DFT results

## KCu₂S₂ (P3̄m1, No. 164)
r²SCAN results
net magnetic moment μ: 0.00 Bohr magnetons per atom

## MnFeF6 (C2/m)
r2SCAN+U results
formation energy per atom: -2.67 eV per atom

## ZrTiSi₄ (F222, No. 22)
r²SCAN results
formation energy per atom: -0.49 eV per atom

## CdI2-type VI₂ (P3̄m1, No. 164)
r²SCAN results
density: 4.95 g/cc
cohesive energy: 3.26 eV per atom
experiment: density = 5000 kg/m³ (hexagonal), cohesive energy = 3.4 eV per atom (heats of formation)

## antifluorite Na₂S (Fm3̄m, No. 225), +1% biaxial strain parallel to (001)
rVV10 results
volume per atom: 23.3 Å³ per atom
experiment: unstrained Na2S (Fm-3m): volume = 23.39 Å³/atom (diffraction)

## AlBAs2 (P-4m2)
PBEsol results
remark: without LO-TO splitting
top zone-centre optical mode: 604 1/cm

## K2NaFeO3 (Cmme)
r²SCAN results
density: 3.02 g/cc
ΔE vs. competing phases: -15 meV/atom
cohesive energy: 3.95 eV per atom

## ZnTe, doped with 10^17.25 cm⁻³ P, grown at 930 °C with anion share 0.75 and 10^0 bar of hydrogen, annealed at 400 °C
VASP (PBEsol with hybrid band edges) results
remark: in holes, at the solubility limit
doping limit in cm⁻³ (log10): 18.78

## CuGaSiSe₄ (I4̄, No. 82)
r2SCAN+rVV10 results
bulk modulus B0: 54 GPa

## CaMg₂Sb₂ (P3̄m1, No. 164)
PBEsol results
average electron effective mass: 0.29 m_0

## AgZnPS4 (I-4)
PBE results
calculated lowest direct bandgap: 2.395 eV
experiment: AgZnPS4 (Pna21): band gap = 2.76 eV (powder, optical gap)

## cryolite (Na₃AlF₆)
PBE0 results
calculated Eg (direct): 10.02 eV
density: 2.95 g/cc
ΔE vs. competing phases: -34 meV/atom
experiment: density = 2.98 g/cm³ (cryolite, mineral specific gravity)

## LuAc₂GaO₆ (Fm3̄m, No. 225)
r²SCAN results
density: 9.66 g/cc
ΔE vs. competing phases: 82 meV/atom
cohesive energy: 6.41 eV per atom

## RbPaF6 (Cmme)
DD-r2SCANH with spin-orbit coupling results
calculated band gap Eg: 9.79 eV

## NaTaWB₆ (R3m, No. 160)
PBEsol results
ρ(300 K) for 8 nm × 8 nm wire: 47.9 μΩ cm

## TaWMoP3 (P3m1)
PET-OMat-S (machine-learned potential) results
lowest q = 0 optical phonon frequency ν_opt (minus sign if imaginary): 120.4 1/cm

## CsAuSe₄ (C2/m, No. 12)
r2SCAN+rVV10 results
static dielectric constant: 11.3

## M'-type LuTaO₄, under uniaxial strain of +0.5% in the [010] direction
AM05 results
calculated band gap Eg: 4.01 eV

## Ca₃La₈Co₆Ni₂ (R3̄m, No. 166)
the learned potential PET-OMATPES, at its own relaxed structure and not DFT's results
volume V after geometry optimisation with a machine-learned force field: 30.72 Å³ per atom
formation energy ΔEf with structures relaxed and evaluated by a machine-learned interatomic potential: -0.031 eV per atom
energy relative to competing phases from a machine-learning potential at its own optimized geometries: 67 meV/atom

## Li₄Mg₂Os₂O₉ (C2/m, No. 12)
r²SCAN results
volume per atom: 9.8 Å³ per atom

## calcite LuBO₃
r²SCAN results
lattice parameter a: 4.927 angstrom
lattice constant c: 16.18 angstrom
density: 6.847 g/cc
mean NN distance: 1.552 angstrom
experiment: a = 4.913, c = 16.214 Å (calcite type); LuBO3 (phase not stated): density = 6.9 g/cm³

## AgSn₃ (P3̄m1, No. 164)
PBEsol results
near-Fermi-level density of states (DOS, window half-width ≈ 0.2 eV): 0.494 states/eV per atom
Fermi-surface average of vF: 9.250 10⁵ m/s
isotropically averaged Drude plasma energy: 8.106 eV
Drude ħω_p (ab-plane component): 8.839 eV
unscreened plasma frequency along c: 6.394 eV
direction-averaged ρλ: 8.850 10⁻¹⁶ Ω m²

## TaWNb2 (Fm-3m)
PBEsol results
volume per atom: 17.0 Å³ per atom

## In₂NAs (P4̄m2, No. 115)
PET-OMAD-S (machine-learned potential) results
volume per atom: 21.2 Å³ per atom

## ZnAl₂O₄ spinel
PBEsol results
lowest q = 0 optical phonon frequency ν_opt (minus sign if imaginary): 188.6 1/cm
average κL at 300 K: 29.07 W/mK
isotopically pure lattice thermal conductivity κ_pure at 300 K, averaged over x, y and z: 29.89 W/mK
experiment: thermal conductivity = 27.3 W/(m K) (ceramic, 97.0% dense, xenon flash)

## Li₄RhH₄ (I4/m, No. 87)
PBEsol results
formation energy per atom: -0.45 eV per atom

## NiAuF₆ (R3̄, No. 148), double counting: following, kelvin: 600
PBEsol+DMFT at 600 K results
magnetic-ion PDOS normalized to the total DOS at the poorer DMFT gap edge (0 when the gap is absent or determined by a wide band): 0.0 %

## Mo3TlTe3 (P63/m), Zn substituting for Tl, 1 in 4
TPSS results
calculated electronic gap between occupied and empty levels: 0.000 eV

## MgZnGa (P-6m2)
r²SCAN results
volume per atom: 17.5 Å³ per atom

## Bi₂Ti₂S₅ (P3̄m1, No. 164)
r2SCAN+D4 results
volume per atom: 21.3 Å³ per atom

## K2CrH2O (Immm)
r²SCAN results
calculated Eg (direct): 1.43 eV

## Cs₂CoS₂ (Ibam, No. 72)
PBE results
density: 4.01 g/cc
ΔE vs. competing phases: 50 meV/atom
cohesive energy: 3.30 eV per atom